Computed values

trigonal TaWTi2S8 in P3m1 was studied in PBEsol+SOC, where its density of states within about 0.4 eV of the Fermi level equals 0.395 states/eV per atom.

monoclinic Li3Y2ScS6 in C2/m was studied in r²SCAN, where its field gradient Vzz (Y) equals 1.29 ×10²¹ V/m², its field gradient's asymmetry (Y) equals 0.07, its field gradient Vzz (Sc) equals -0.094 ×10²¹ V/m², its field gradient's asymmetry (Sc) equals 0.87, its quadrupole coupling size (Sc) equals 0.502 MHz and its highest NQR line (Sc) equals 0.099 MHz.

tetragonal LaOs4B4 in P4_2/n was studied in r²SCAN, where its field gradient Vzz (La) equals 15.4 ×10²¹ V/m², its field gradient's asymmetry (La) equals 0.00, its quadrupole coupling size (La) equals 76.9 MHz, its highest NQR line (La) equals 16.5 MHz and its field gradient Vzz (B) equals 1.40 ×10²¹ V/m².

ZnSb2O6 in P-31m was studied in r²SCAN, where its energy above hull equals 79 meV/atom, its cohesive energy equals 4.15 eV/atom, its density equals 6.42 g/cm³ and its formation energy with spin-orbit coupling equals -1.516 eV/atom. In experiments on ZnSb2O6 (ordonezite, P42/mnm), the density is 6.64 g/cm³.

Within r2SCAN+rVV10, trigonal Ca3Cu2Ge2P4 in P-3m1 is found to have an electrons per atom (filled shells, Cu 3d) of 9.8, a band centre from the Fermi level (filled shells, Cu 3d) of -3.88 eV, an electrons per atom (filled shells, Ge 4s) of 1.8, a band centre from the Fermi level (filled shells, Ge 4s) of -8.09 eV, an electrons per atom (filled shells, Ge 4p) of 2.2 and an electrons per atom (filled shells, P 3p) of 4.3.

trigonal MgHg2Te3 in P3m1 was studied in r²SCAN, where its lowest optical phonon at the zone centre (negative if imaginary) equals 18.82 cm⁻¹ and its lattice thermal conductivity across the c axis at 300 K equals 1.632 W/(m K).

Within r2SCAN+U, orthorhombic CuFeO(PO4) in Pnma is found to have a volume of 10.9 Å³/atom. Measurements on it find a volume of 10.77 Å³/atom (diffraction).

Within r²SCAN, rhombohedral CaCu4Sb2 in R-3m is found to have a lowest optical phonon at the zone centre (negative if imaginary) of 22.24 cm⁻¹.